First-principles data

Compound & Symmetry & Method & Result & measured \\
\hline
Ti2Ni9Pd & P4/mmm & DFT-r2SCAN & magnetisation 0.17 T; spin polarisation at Fermi level -63 % & - \\
Cs2VOF4·H2O & C2/c & r²SCAN+U & magnetisation 0.067 T & - \\
Na2PaHfTe4 & P2/m & r²SCAN+rVV10 & magnetisation 0.13 T; spin polarisation at Fermi level 29 % & - \\
Na2NpTi2S6 & C2/m & DFT-r2SCAN & magnetisation 0.24 T & - \\
Rb2LaCu3F12 & R-3m & DFT-r2SCAN & magnetisation 0.18 T; spin polarisation at Fermi level -100 % & - \\
MgTi2S4 & C2/m & DFT-r2SCAN & magnetisation 0.18 T; spin polarisation at Fermi level 87 % & - \\
YPuTe2 & R-3m & r²SCAN+rVV10 & magnetisation 0.57 T; spin polarisation at Fermi level 37 % & - \\
YRhNpO6 & P-31c & DFT-r2SCAN & magnetisation 0.098 T & - \\
GdNpRu2 & P4/mmm & DFT-r2SCAN & magnetisation 1.45 T; spin polarisation at Fermi level 48 % & - \\
Ce2UTaN6 & P21/c & DFT-r2SCAN & magnetisation 0.085 T; spin polarisation at Fermi level 100 % & - \\
La11In6Ge4 & I4/mmm & DFT-r2SCAN & magnetisation 0.016 T; spin polarisation at Fermi level -24 % & - \\
BaFe2F7 & P-1 & r²SCAN+U & magnetisation 0.086 T & - \\
Ba2InZrO6 & P4/mmm & DFT-r2SCAN & magnetisation 0.076 T; spin polarisation at Fermi level -90 % & - \\
Ti3Ta & Pmm2 & DFT-r2SCAN & magnetisation 0.045 T; spin polarisation at Fermi level 2 % & - \\
CrTi3V2(PO4)6 & R3 & r²SCAN+U & magnetisation 0.11 T & - \\
plutonium trioxide (PuO3) & Pm-3m & DFT-r2SCAN & magnetisation 0.34 T; spin polarisation at Fermi level 100 % & - \\
cubic perovskite barium ruthenate & - & DFT-r2SCAN & magnetisation 0.39 T; spin polarisation at Fermi level -59 % & saturation moment per atom 0.16 μB (3C cubic perovskite) \\
NaTl2V3F12 & R-3m & r²SCAN+U & magnetisation 0.25 T & - \\
GdBiF6 & Amm2 & DFT-r2SCAN & magnetisation 0.78 T & - \\
Ca2ScNi9 & R-3m & DFT-r2SCAN & magnetisation 0.18 T; spin polarisation at Fermi level -38 % & - \\
C17H14ClCuN5O2 & P-1 & r²SCAN+rVV10 & magnetisation 0.029 T & - \\
TaCoIr & C2/m & DFT-r2SCAN & magnetisation 0.37 T; spin polarisation at Fermi level 18 % & - \\
YCo4Zn & F-43m & DFT-r2SCAN & magnetisation 0.83 T; spin polarisation at Fermi level -54 % & - \\
BaRhIrZn & R3m & DFT-r2SCAN & magnetisation 0.066 T; spin polarisation at Fermi level -71 % & - \\